In experiments on MgGeO3 (phase not stated), the refractive index is 1.759 (at 589 nm, greatest principal value). When MgGeO3 [Pbca] is calculated with r2SCAN shifted to the HSE06 gap, the refractive index along the a axis at 589 nm is 1.73, the refractive index for 589 nm light polarised parallel to the b-axis is 1.75 and the refractive index along the c axis at 589 nm is 1.74.
Experiment gives BaTe (Fm-3m) a volume of 42.62 Å³/atom (diffraction). We ran DFT-r2SCAN on rock-salt BaTe [Fm-3m] and found that its volume per atom is 44 A^3/atom.
When the calcium indium telluride CaIn2Te4 [Cccm] is calculated with DFT-PBEsol, the lowest q = 0 optical phonon frequency ν_opt (minus sign if imaginary) is 26.90 cm^-1, the lattice thermal conductivity at 300 K, averaged over x, y and z is 0.773 W/mK and the average lattice thermal conductivity of the isotopically pure crystal at 300 K is 0.776 W/mK.
We ran DFT-r2SCAN on the Sc-Ru-Sn compound Sc2RuSn2 [C2/m] and found that its E_form is -0.6 eV per atom.
We ran DFT-r2SCAN on the vanadium platinum carbide V3PtC [Imma] and found that its product of resistivity and electron mean free path along the least favourable axis is 27.6 ×10⁻¹⁶ Ω m².
When the Ca-Pd-Au compound CaPdAu6 [P4/mmm] is calculated with DFT-r2SCAN, the average Bader charge of Ca is 1.41 e, the average Bader charge of Pd is 0.04 e and the average Bader charge of Au is -0.24 e.
We ran SevenNet-l3i5 (machine-learned potential) on the titanium vanadium carbide TiV2C2 [Immm] and found that its volume per atom is 11 A^3/atom.
When V7Ru6B8 [P6/m] is calculated with DFT-r2SCAN, the Re(ε) at 633 nm is 6.9 and the absorptive part ε_2 of the complex permittivity for 633 nm light is 35.
When MnNi2Ga3 [P4/mmm] is calculated with DFT-r2SCAN, the calculated band gap E_g is 0.0 eV.
We ran DFT-HSE06 on chalcopyrite CuGaTe2 [I-42d] and found that its volume per atom is 28 A^3/atom.
When the lanthanum rhodium iridium germanide LaRhIrGe2 [P4/nmm] is calculated with DFT-r2SCAN, the electric field gradient (EFG) V_zz at lanthanum nuclei is 5.37 ×10²¹ V/m², the η of the EFG at La is 0.00, the magnitude of e²qQ/h at the La site is 26.7 MHz, the position of the highest-frequency peak in the lanthanum NQR spectrum is 5.73 MHz and the η of the EFG at Rh is 0.00.
We ran r2SCAN+rVV10 on the silver cadmium tin telluride Ag2CdSnTe4 [I-42m] (T/K = 300) and found that its cubic-to-harmonic force ratio in percent at classical thermal displacements is 24, its percentage contribution of four-phonon processes to the scattering of heat-carrying phonons is 36 and its tunnelling contribution as a percentage of thermal conductivity is 10.
When CuZrSi metallic glass (atomic ratio Cu:Zr:Si = 70:18:12) is calculated with DFT-r2SCAN (remark: a learned potential made the glass; this method failed its lab check), the thermal conductivity (electronic + lattice) at 300 K is 5.19 W/mK, the 300 K electronic heat conductivity λ_e is 4.50 W/mK and the lattice thermal conductivity κ_L at 300 K is 0.68 W/mK.
When MnSeO3 [P21/c] is calculated with r2SCAN+U, the effective mass of holes in a direction inclined at 9° to [101] is 4.3 mₑ, the effective hole mass parallel to b is 9.3 mₑ and the effective mass of holes in a direction inclined at 9° to [10−1] is 10 mₑ.
When C10H12N2O4Zn [P2/c] is calculated with r2SCAN+rVV10, the volume per atom is 9 A^3/atom.
We ran DFT-HSE06 on beta-Zn2V2O7 [C2/m] and found that its lattice parameter along the a axis is 6.938 Å, its unit-cell edge length b is 8.411 Å, its length of lattice vector c is 5.001 Å, its D_calc is 4.130 g/cm^3, its average distance from each atom to its closest neighbor is 1.749 Å and its conventional unit cell angle β is 108.3 °.
We ran DFT-r2SCAN on CaZn2Ga3 [P6/mmm] and found that its mean Bader basin volume V_Bader of Ca is 15.1 Å^3, its mean Bader basin volume V_Bader of Zn is 16.9 Å^3 and its mean Bader basin volume V_Bader of Ga is 21.0 Å^3.
We ran r2SCAN+U on KMn2O(HPO4)(PO4) [P21/m] and found that its shear modulus is 34.1 GPa, its elastic modulus is 89.9 GPa, its lateral contraction ratio ν is 0.32, its D_calc is 3.24 g/cm^3, its inverse volume compressibility is 80.3 GPa and its universal anisotropic index is 2.5.
When Pt incorporated on the Cu sublattice (next to 3 Ga and 6 La) in La-Cu-Ga compound LaCuGa [P31m] (1-in-18 replacement) is calculated with DFT-HSE06, the electronic density of states near the Fermi level (within about 0.4 eV) is 0.458 states/eV per atom.
We ran DFT-r2SCAN on the Gd-Ni-Al compound Gd3Ni6Al2 [Im-3m] and found that its magnitude of e²qQ/h at the Ni site is 10.6 MHz, its position of the highest-frequency peak in the nickel NQR spectrum is 5.41 MHz, its electric field gradient (EFG) V_zz at aluminum nuclei is 2.39 ×10²¹ V/m², its η of the EFG at Al is 0.00, its magnitude of e²qQ/h at the Al site is 8.48 MHz and its position of the highest-frequency peak in the aluminum NQR spectrum is 2.54 MHz.
When I4/mmm SrO2(001) on I4/mmm Ba2SnO4(001) is calculated with r2SCAN+rVV10, the interface separation energy is 0.550 J/m^2, the shortest interatomic distance across the interface is 2.53 Å and the interface dipole potential is 0.317 eV.
When the gadolinium scandium oxide GdScO3 [Pnma] (uniaxial [001] strain of -1%) is calculated with DFT-HSE06, the highest spin magnetic moment among all atomic sites is 6.928 μ_B, the energy relative to the unstrained structure is 0.905 meV/atom and the uniaxial stress (tension positive) is -2.299 GPa.
When the Y-Ir-Ga-Al compound YIrGaAl4 [P4/mmm] is calculated with DFT-r2SCAN, the volume-normalized absorption cross section of a small nanosphere in water (400–700 nm) is 15 μm²/μm³ and the volume-normalized absorption cross section of a small nanosphere in water (700–1350 nm) is 5.9 μm²/μm³.
When the lithium gallium uranium chloride LiGaUCl6 [P-31c] is calculated with r2SCAN+U, the volume per atom is 28 A^3/atom.
When the lead telluride PbTe [I4/mmm] is calculated with r2SCAN+rVV10, the average Bader charge of Pb is 0.70 e and the average Bader charge of Te is -0.70 e.
When the yttrium zinc carbide Y8ZnC4 [C2/m] is calculated with DFT-r2SCAN, the D_calc is 4.80 g/cm^3.
We ran DFT-r2SCAN on Y2Pd2Si [C2/c] and found that its L* (CIELAB colour) is 77, its CIELAB a* (+ red, − green) is -1, its CIELAB yellow-blue coordinate b* is 7 and its CIE 1976 a,b chroma is 8.
When Rb3K3HgF8 [R-3m] is calculated with r2SCAN shifted to the HSE06 gap, the long-wavelength index of refraction is 1.43, the electronic part of the relative permittivity (ε_el) is 2.06, the index of refraction n for 589 nm light is 1.44, the Δn(λ → ∞) is 0.001, the birefringence Δn at 589 nm is 0.001 and the Abbe number V_d is 65.
When CuC12N4H8Br2 [P-1] is calculated with r2SCAN+rVV10, the magnitude of e²qQ/h at the Br site is 207 MHz and the position of the highest-frequency peak in the bromine NQR spectrum is 103 MHz.
We ran r2SCAN+U on AgCu(SeO4)2 [P-1] and found that its d_NN(Se–O) is 1.64 Å, its d_NN(Cu–O) is 1.93 Å and its d_NN(Ag–O) is 2.15 Å.
When the Ti-Co-Sn compound Ti4Co7Sn6 [R-3m] is calculated with DFT-r2SCAN, the E_form is -0.1 eV per atom.
We ran DFT-r2SCAN on KBiSeTe [R3m] (remark: doubtful) and found that its hole effective mass (harmonic mean over directions) is 1.704 mₑ.